Simulation summary

When Hf<sub>3</sub>Sb<sub>2</sub>ZnZr<sub>3</sub> (space group P-62m, no. 189) is calculated with DFT-r2SCAN, the EFG V<sub>zz</sub> (Hf) is 6.04 ×10²¹ V/m², the η of the EFG at Hf is 0.93, the magnitude of C<sub>Q</sub>(Hf) is 492 MHz, the highest Hf NQR frequency is 95.6 MHz, the EFG V<sub>zz</sub> (Zr) is -6.84 ×10²¹ V/m² and the η of the EFG at Zr is 0.56.

When an oxygen divacancy (VO–VO) in cubic O<sub>3</sub>Sc<sub>2</sub> is calculated with DFT-r2SCAN (remark: at or just beyond a band edge in HSE06), the E(-/2-) - E<sub>VBM</sub> is 4.85 eV.

When Al<sub>4</sub>Ga<sub>4</sub>Mg<sub>3</sub> (space group Immm, no. 71) is calculated with DFT-r2SCAN, the worst-axis resistivity scaling figure of merit ρ<sub>0</sub> × λ is 17.4 ×10⁻¹⁶ Ω m².

Experiment gives HgSe (F-43m) a volume of 28.15 Å³/atom (diffraction). We ran DFT-PBEsol on HgSe (space group R3m) and found that its cell volume per atom is 29.0 Å^3/atom.